When Li_Hg in Rb2Hg3S4 (#72) (4a (0, 0, 0.25)) is calculated with r2SCAN+rVV10 with HSE06 band edges, the (+1/-1) transition level above the valence band is 0.81 eV and the (+1/-1) transition level below the conduction band is 1.91 eV.
When defect chalcopyrite ZnGa2Se4 is calculated with r2SCAN meta-GGA, the C11 is 65.9 GPa, the C12 is 30.8 GPa, the C13 is 34.3 GPa, the C33 is 70.5 GPa, the C44 is 38.2 GPa and the C66 is 37.4 GPa.
We ran r2SCAN meta-GGA on Ti4Mn3Pt (#47) and found that its Ti 3d contribution to N(EF) in states per eV per Ti atom is 0.26, its Mn 3d contribution to N(EF) in states per eV per Mn atom is 0.59 and its Pt 5d contribution to N(EF) in states per eV per Pt atom is 0.15.
We ran r2SCAN + SOC on CrMn2Fe (#225) and found that its orbital moment of Cr for a-axis magnetisation is -0.014 Bohr magnetons, its orbital moment of Mn for a-axis magnetisation is 0.007 Bohr magnetons and its orbital moment of Fe for a-axis magnetisation is -0.013 Bohr magnetons.
We ran r2SCAN meta-GGA on ErZn11Al (#12) and found that its average volume per atom is 15.2 A^3/atom.
We ran r2SCAN+rVV10 on CrSBr(001) (Pmmn) on InP(110) (F-43m) and found that its work of separation (WoS) is 0.185 J/m^2, its minimum interfacial distance is 3.70 angstrom and its interfacial dipole is 0.134 eV.
We ran r2SCAN + SOC on free carriers (electrons) in Sr2ZnPN (#11) (remark: The undoped crystal's own electrons and holes change the coefficient by 10 μV/K or more up to 10¹⁸ per cm³ at 900 K, and the second set's often at heavier doping and lower temperature too. Those values hang on the gap, and on giving electrons and holes the same relaxation time. r2SCAN usually makes a gap too narrow. HSE06 gives these bands a gap of 1.69 eV) and found that its S at carrier concentration 1e+18 cm⁻³ and T = 900 K is -674 μV/K, its S at carrier concentration 1e+19 cm⁻³ and T = 900 K is -520 μV/K, its S at carrier concentration 1e+20 cm⁻³ and T = 900 K is -324 μV/K and its S at carrier concentration 1e+21 cm⁻³ and T = 900 K is -137 μV/K.
When C3H4BN2Cl3 (#2) is calculated with r2SCAN+rVV10, the C44 is 4.2 GPa, the C55 is 7.0 GPa, the C66 is 12.8 GPa, the C14 is -0.2 GPa, the C15 is 5.1 GPa and the C16 is 1.4 GPa.
When Pd5InSn (#123) is calculated with r2SCAN meta-GGA, the L* is 85, the a* value is 0.00, the CIELAB b* is 6 and the C*ab is 6.
When HfZr2Sb2 (P4/mbm) is calculated with r2SCAN meta-GGA, the L* is 75, the a* value is 2, the CIELAB b* is 2 and the C*ab is 3.
When tetragonal MnFeAs is calculated with r2SCAN meta-GGA, the average volume per atom is 14.6 A^3/atom. When it is measured, the volume is 14.00 Å³/atom (diffraction).
When CaAlGeF (#129) (600 K) is calculated with r2SCAN meta-GGA, the median mean free path (MFP) of heat-conducting phonons is 4.6 nm, the median heat-carrier speed is 2.6 km/s and the κ-weighted median phonon relaxation time is 1.9 ps.